Within r2SCAN+rVV10, Bi12SiO20(100) [I23] on a TaON(100) [P21/c] substrate is found to have a work of separation of 1.04 J/m², a shortest distance across of 1.91 Å and an interface dipole of -2.41 eV.

Within r²SCAN, monoclinic AlNbO4 (aluminum niobate) (C2/m) is found to have a mean electron effective mass of 2.10 m_e.

trigonal Ta2PtSn3 intermetallic (P-3m1) was studied in r²SCAN, where its volume equals 23 Å³/atom.

TaPdAu (Imm2) was studied in r²SCAN (remark: metallic, and in good metals electrons carry most of the heat), where its bulk over shear modulus equals 2.61, its longitudinal sound speed equals 4.49 km/s, its transverse sound speed equals 2.26 km/s, its mean sound speed equals 2.53 km/s, its Debye temperature equals 298 K and its minimum lattice thermal conductivity equals 0.78 W/(m K).

Within r²SCAN, a complex of a S-for-P substitution and an O-for-P substitution in cubic indium phosphide (F-43m) is found to have a binding energy (positive if they attract) (O_P(+1) + S_P(+1) → O_P–S_P(+2)) of -0.25 eV.

Antisite Ag on the Ba sublattice in orthorhombic Ba4AgAuO6 (barium silver gold oxide) (Cmcm) (8e Wyckoff site, (x, y, z) = (0.35, 0, 0)) was studied in DD-RSH-CAM, where its transition level above valence band (0/-1) equals 0.61 eV, its transition level below conduction band (0/-1) equals 3.34 eV, its transition level above valence band (-1/-3) equals 2.63 eV and its transition level below conduction band (-1/-3) equals 1.31 eV.

Within r2SCAN+U+rVV10, monoclinic CrGe2F6 (C2/c) is found to have a gap slope with pressure of 26.1 meV/GPa, a computed gap slope with log volume of -0.63 eV, a computed least direct gap slope with log volume of -0.71 eV, a log moment slope with log volume of 0.02 and a hydrostatic bulk modulus of 24.3 GPa.

orthorhombic Ba3AsN (Pnma) was studied in r2SCAN+rVV10 shifted to the HSE06 gap, where its computed onset above band gap equals 0.67 eV, its onset of direct absorption at 10 per μm equals 2.55 eV, its direct absorption at 589 nm equals 3.3 per μm and its efficiency of an ideal solar cell 0.5 μm thick by direct absorption equals 17.1 %.

Within r²SCAN, Zr3O3N2 (Cm) is found to have an energy above hull of 37 meV/atom, a cohesive energy of 7.27 eV/atom and a density of 5.06 g/cm³.

Within LDA, orthorhombic HfCoSi2 (hafnium cobalt silicide) (Cmcm) is found to have a density of states within about 0.2 eV of the Fermi level of 0.400 states/eV per atom.

The (0001) face of hexagonal TiTa2V2C4As (P63/mmc) was studied in GGA-PBEsol, where its surface energy equals 1.7 J/m2.

Within r²SCAN, hexagonal PtAg3 intermetallic (P-6m2) is found to have an electrons per atom (filled shells, Pt 5d) of 9.1, a band centre from the Fermi level (filled shells, Pt 5d) of -2.73 eV, an electrons per atom (filled shells, Ag 4d) of 9.9 and a band centre from the Fermi level (filled shells, Ag 4d) of -4.79 eV.

orthorhombic SnGe3Te4 (Pmn21) was studied in r2SCAN+rVV10, where its electrons per atom (filled shells, Sn 5s) equals 1.8, its band centre from the valence band top (filled shells, Sn 5s) equals -6.31 eV, its electrons per atom (filled shells, Sn 5p) equals 2.0, its electrons per atom (filled shells, Ge 4s) equals 1.9, its band centre from the valence band top (filled shells, Ge 4s) equals -7.59 eV and its electrons per atom (filled shells, Ge 4p) equals 2.2.

Within r²SCAN, monoclinic LaMg9Al3 intermetallic (C2/m) is found to have a field gradient Vzz (La) of -2.76 ×10²¹ V/m², a field gradient's asymmetry (La) of 0.18, a quadrupole coupling size (La) of 13.8 MHz and a highest NQR line (La) of 2.94 MHz.

Within GGA-PBEsol, Ba4SiGeS4Se4 (Pm) is found to have a lowest optical phonon at the zone centre (negative if imaginary) of 47.69 cm⁻¹, a mean electronic relative permittivity of 5.641 and a long-wavelength refractive index (mean over directions) of 2.375.

A random alloy of Cu2Zn0.083Mg0.917SiSe4 (Pmn21) was studied in HSE, where its gaps to the conduction edge at other points (near k = (0, 0, 0.4)) equals 2.45 eV.

orthorhombic K2S3 (potassium trisulfide) (Cmc21) (+0.8% [100] uniaxial strain) was studied in r²SCAN, where its computed band gap equals 1.6 eV.

Within r²SCAN, rhombohedral In4C3 (indium carbide) (R-3m) is found to have a formation energy of 0.8 eV/atom.

Within r²SCAN, monoclinic Ga4NAs3 (Cm) (under +0.75% shear between [010] and [100]) is found to have a mean distance to the nearest neighbour of 2.207 Å, a shortest distance from N to its first shell of neighbours of 1.969 Å and a longest distance from N to its first shell of neighbours of 2.185 Å.

rhombohedral AgSn4Se8 (silver tin selenide) (R-3m) was studied in r2SCAN+rVV10, where its reflectance (450 nm) equals 33 %, its reflectance (550 nm) equals 31 %, its reflectance (633 nm) equals 29 % and its reflectance (650 nm) equals 29 %.

Within GGA-PBEsol, a (10-10) film of Au5Al (about 13 Å thick ({11-20} on the underlying hexagonal axes), with Hg for the outermost Au) is found to have a mean distance to the nearest neighbour of 2.731 Å, a height between the outermost atoms of 12.26 Å and a distance from a replaced site to the nearest atom of the rest of the film of 2.819 Å.

orthorhombic Bi2I4O13 (P212121) was studied in r2SCAN+D4, where its lattice constant a equals 5.692 Å, its lattice constant b equals 12.337 Å and its lattice constant c equals 16.850 Å. When it is measured, a = 5.683, b = 12.394, c = 16.849 Å (163 K, diffraction, on the paper's own axes).

Within r2SCAN, against HSE06's band edges, a Sr-for-Y substitution in orthorhombic Y2Mo3O12 (yttrium molybdate) (Pba2) is found to have a defect's acceptor level, above the valence-band top of 1.24 eV and a defect's deepest level, from the nearer band edge of 1.24 eV.

Si(SO4)2 (Pnnm) (start: r²SCAN) was studied in G₀W₀@r2SCAN, where its least direct gap by G0W0 from r2SCAN equals 8.27 eV and its excess of the least direct gap over the band gap by G0W0 from r2SCAN equals 0.00 eV.